DFT results

According to PBEsol+DMFT, Rb2FeIr3As4 (space group No. 21) has a γ of 5.11 mJ/(mol K²). According to PET-OMAD-S (machine-learned potential), Sc2RuIr (space group No. 225) has a frequency of the lowest Γ-point optical mode (negative values denote imaginary frequencies) of 166.3 cm-1, a directionally averaged linear coefficient of thermal expansion (CTE) at 300 K of 8.958 ×10⁻⁶ K⁻¹, a Grüneisen γ(300 K) of 1.715, a C_p(300 K) of 94.12 J/(mol K) and an entropy at 298.15 K of 122.72 J/(mol K). At the r2SCAN level, LaCeSi3 (space group Cmcm) shows a distance to the convex hull of 16 meV per atom, a cohesive energy of 5.12 eV per atom, a DOS at the Fermi level of 0.53 per eV per atom, a bare linear specific-heat coefficient γ_b of 6.30 mJ/(mol K²) and a volumetric mass density of 5.34 g/cm^3. According to r2SCAN, YAu2 (space group No. 139) has a heat capacity C_v at 50 K of 41.7 J/(mol K), a heat capacity C_v at 100 K of 62.1 J/(mol K), a heat capacity C_v at 200 K of 71.1 J/(mol K), a heat capacity C_v at 298 K of 73.2 J/(mol K), a heat capacity C_v at 600 K of 74.4 J/(mol K) and a heat capacity C_v at 1000 K of 74.7 J/(mol K). At the r2SCAN+U level, Ni2Mn3O8 (space group No. 12) shows a heat capacity C_v at 50 K of 17 J/(mol K), a heat capacity C_v at 100 K of 66 J/(mol K), a heat capacity C_v at 200 K of 168 J/(mol K), a heat capacity C_v at 298 K of 230 J/(mol K), a heat capacity C_v at 600 K of 295 J/(mol K) and a heat capacity C_v at 1000 K of 313 J/(mol K). At the r2SCAN level, WFeP2 (space group P63/mmc) shows a distance to the convex hull of 25 meV per atom, a cohesive energy of 5.26 eV per atom, a DOS at the Fermi level of 0.33 per eV per atom, a bare linear specific-heat coefficient γ_b of 3.16 mJ/(mol K²), a volumetric mass density of 9.32 g/cm^3 and a formation energy per atom including spin-orbit coupling of -0.395 eV per atom. At the PBEsol+DMFT level, LuNi5 (space group No. 191) shows a γ of 37.986 mJ/(mol K²). According to r2SCAN, Cu3VSe4 (space group P-43m) has a heat capacity C_v at 50 K of 58.4 J/(mol K), a heat capacity C_v at 100 K of 122.4 J/(mol K), a heat capacity C_v at 200 K of 172.0 J/(mol K), a heat capacity C_v at 298 K of 185.6 J/(mol K), a heat capacity C_v at 600 K of 196.0 J/(mol K) and a heat capacity C_v at 1000 K of 198.4 J/(mol K). According to r2SCAN, Na3LiP2O7 (space group C2221) has a lattice vibrational entropy at 50 K of 20 J/(mol K), a lattice vibrational entropy at 100 K of 69 J/(mol K), a lattice vibrational entropy at 200 K of 168 J/(mol K), a lattice vibrational entropy at 298 K of 248 J/(mol K), a lattice vibrational entropy at 600 K of 429 J/(mol K) and a lattice vibrational entropy at 1000 K of 581 J/(mol K). According to PET-OMAD-S (machine-learned potential), CaAg2Se2 (space group No. 164) has a frequency of the lowest Γ-point optical mode (negative values denote imaginary frequencies) of 61.16 cm-1, a directionally averaged linear coefficient of thermal expansion (CTE) at 300 K of 19.09 ×10⁻⁶ K⁻¹, a linear thermal expansion coefficient perpendicular to the c axis at 300 K of 18.22 ×10⁻⁶ K⁻¹, a linear expansion coefficient α_∥c at 300 K of 20.83 ×10⁻⁶ K⁻¹, a Grüneisen γ(300 K) of 1.784 and a C_p(300 K) of 124.95 J/(mol K). At the PET-OMAD-S (machine-learned potential) level, rocksalt RbI shows a directionally averaged linear coefficient of thermal expansion (CTE) at 300 K of 43.88 ×10⁻⁶ K⁻¹, a Grüneisen γ(300 K) of 1.673, a C_p(300 K) of 52.86 J/(mol K) and an entropy at 298.15 K of 120.50 J/(mol K). As measured, it has a linear thermal expansion coefficient of 43 10⁻⁶/K (NaCl type), a Grüneisen parameter of 1.51 (NaCl structure, 298 K, thermodynamic), a heat capacity of 53.2 J/(mol K) (298.15 K, evaluated compilation) and a standard entropy of 118.4 J/(mol K) (B1, 298.15 K). According to r2SCAN, W0.76B0.24 glass (remark: a learned potential made the glass) has a vibrational entropy (300 K) of 3.66 k_B per atom and a zero-point energy (ZPE) of 43.9 meV per atom. According to r2SCAN, harmonic, Mg2GeO4 (space group P-3m1) has an upper-to-lower edge frequency ratio of the lowest phonon band gap (r2SCAN, 1 if no gap) of 1.11, a zero-point energy (ZPE) calculated with r2SCAN of 75.5 meV per atom and a r²SCAN-calculated S_vib at 298 K of 109.9 J/(mol K). At the PBEsol+DMFT level, Sr4Ir2CoPt (space group Pm) shows a γ of 60.544 mJ/(mol K²). According to r2SCAN, Ba2Au4Ga3Sb (space group P-4m2) has a distance to the convex hull of 63 meV per atom, a cohesive energy of 3.51 eV per atom, a DOS at the Fermi level of 0.57 per eV per atom, a bare linear specific-heat coefficient γ_b of 13.4 mJ/(mol K²), a volumetric mass density of 9.69 g/cm^3 and a formation energy per atom including spin-orbit coupling of -0.642 eV per atom. According to PBEsol+DMFT, Co4Ni (space group Immm) has a γ of 67.15 mJ/(mol K²). According to r2SCAN, Ca3Ni6Sb4As2 (space group Immm) has a distance to the convex hull of 33 meV per atom, a cohesive energy of 3.93 eV per atom, a DOS at the Fermi level of 0.48 per eV per atom, a bare linear specific-heat coefficient γ_b of 17.1 mJ/(mol K²), a volumetric mass density of 6.52 g/cm^3 and a formation energy per atom including spin-orbit coupling of -0.588 eV per atom. At the r2SCAN level, Ti4Mn2N (space group No. 227) shows a distance to the convex hull of 34 meV per atom, a cohesive energy of 4.94 eV per atom, a DOS at the Fermi level of 0.63 per eV per atom, a bare linear specific-heat coefficient γ_b of 10.50 mJ/(mol K²) and a volumetric mass density of 5.52 g/cm^3. At the r2SCAN level, Ba2Au2Al6Si3 (space group No. 107) shows a distance to the convex hull of 33 meV per atom, a cohesive energy of 4.01 eV per atom, a DOS at the Fermi level of 0.33 per eV per atom, a bare linear specific-heat coefficient γ_b of 10.1 mJ/(mol K²), a volumetric mass density of 5.63 g/cm^3 and a formation energy per atom including spin-orbit coupling of -0.453 eV per atom. According to r2SCAN, La3PdSn3 (space group No. 12) has a distance to the convex hull of 14 meV per atom, a cohesive energy of 4.60 eV per atom, a DOS at the Fermi level of 0.61 per eV per atom, a bare linear specific-heat coefficient γ_b of 10.01 mJ/(mol K²), a volumetric mass density of 7.18 g/cm^3 and a formation energy per atom including spin-orbit coupling of -0.936 eV per atom. According to r2SCAN, CeSm2ErN4 (space group No. 10) has a distance to the convex hull of 21 meV per atom, a DOS at the Fermi level of 0.50 per eV per atom, a bare linear specific-heat coefficient γ_b of 9.36 mJ/(mol K²), a volumetric mass density of 8.86 g/cm^3 and a total magnetisation with the Sm and Er 4f moments omitted of 0.00 μB per formula unit. According to PBEsol+DMFT, TiCo2Ge (space group Fm-3m) (remark: doubtful: differences from other cells or methods may come from unequal k-meshes, smearings or other settings) has a γ of 24.060 mJ/(mol K²). According to PBEsol+DMFT, NbVB2 (space group No. 6) has a γ of 3.352 mJ/(mol K²). At the r2SCAN level, HfTiCSe (space group No. 160) shows a distance to the convex hull of 55 meV per atom, a cohesive energy of 6.51 eV per atom, a DOS at the Fermi level of 0.14 per eV per atom, a bare linear specific-heat coefficient γ_b of 1.32 mJ/(mol K²), a volumetric mass density of 8.96 g/cm^3 and a formation energy per atom including spin-orbit coupling of -1.207 eV per atom. At the r2SCAN level, MgVRh4Ga2 (space group P4/mmm) shows a distance to the convex hull of 0.0 meV per atom, a cohesive energy of 4.92 eV per atom, a DOS at the Fermi level of 0.26 per eV per atom, a bare linear specific-heat coefficient γ_b of 4.88 mJ/(mol K²) and a volumetric mass density of 9.45 g/cm^3. At the r2SCAN level, MnCoSb (space group Fm-3m) shows a lattice vibrational entropy at 50 K of 7.2 J/(mol K), a lattice vibrational entropy at 100 K of 28.8 J/(mol K), a lattice vibrational entropy at 200 K of 67.5 J/(mol K), a lattice vibrational entropy at 298 K of 94.5 J/(mol K), a lattice vibrational entropy at 600 K of 144.9 J/(mol K) and a lattice vibrational entropy at 1000 K of 182.7 J/(mol K). According to r2SCAN+rVV10, SrCaCdP2 (space group No. 36) has a lattice vibrational entropy at 50 K of 18.0 J/(mol K), a lattice vibrational entropy at 100 K of 57.0 J/(mol K), a lattice vibrational entropy at 200 K of 122.0 J/(mol K), a lattice vibrational entropy at 298 K of 167.0 J/(mol K), a lattice vibrational entropy at 600 K of 251.5 J/(mol K) and a lattice vibrational entropy at 1000 K of 314.5 J/(mol K). At the r2SCAN level, FeAlB (space group Pmma) shows a distance to the convex hull of 135 meV per atom, a cohesive energy of 4.96 eV per atom, a DOS at the Fermi level of 0.33 per eV per atom, a bare linear specific-heat coefficient γ_b of 2.31 mJ/(mol K²) and a volumetric mass density of 5.34 g/cm^3. At the r2SCAN+U, harmonic level, LiCuO2 (space group No. 12) shows a vibrational entropy at 298 K (r2SCAN+U) of 69.6 J/(mol K), a lowest vibrational frequency among modes that double the unit cell (r2SCAN with Hubbard U, negative for an unstable mode) of 73 cm-1, a high-to-low edge ratio of the lowest vibrational band gap in r2SCAN with a Hubbard U correction (1 if no gap exists) of 1.02, a highest Γ-point phonon frequency without LO-TO splitting (r2SCAN+U) of 668 cm-1, a lowest phonon frequency ω_min in r2SCAN+U (negative if imaginary, otherwise set to 0) of 0 cm-1 and a minimum Γ-point optical phonon frequency using r2SCAN with a Hubbard U correction (imaginary modes negative) of 153 cm-1. According to r2SCAN+rVV10, harmonic, Na2Li2NbO4 (space group P2/c) has an upper-to-lower edge frequency ratio of the lowest phonon band gap (r2SCAN, 1 if no gap) of 1.05, a zero-point energy (ZPE) calculated with r2SCAN of 60.7 meV per atom and a r²SCAN-calculated S_vib at 298 K of 180.9 J/(mol K). At the r2SCAN+rVV10 level, Ba2MgIn2Bi4 (space group C2/m) shows a distance to the convex hull of 45 meV per atom, a cohesive energy of 3.03 eV per atom, a DOS at the Fermi level of 0.24 per eV per atom, a bare linear specific-heat coefficient γ_b of 5.13 mJ/(mol K²), a volumetric mass density of 7.55 g/cm^3 and a formation energy per atom including spin-orbit coupling of -0.603 eV per atom. According to PET-MAD, harmonic, at constant volume, on a structure that the potential relaxed and DFT didn't, PdSnGe (space group No. 31) has a constant-volume heat capacity C_V at 298 K (MLIP, harmonic approximation) of 72.3 J/(mol K).